Simulation summary

Crystal & Space group & Theory & Mean atomic volume [A^3/atom] & experiment \\
\hline
layered LiCoO2 & - & PET-MAD-S 1.6+D3(BJ) (machine-learned potential) & 7.9 & volume 8.04 Å³/atom (298 K, diffraction) \\
orthorhombic Sm3O3I2Cl & Cmme, orthorhombic & DFT (PBE) & 27.3 & - \\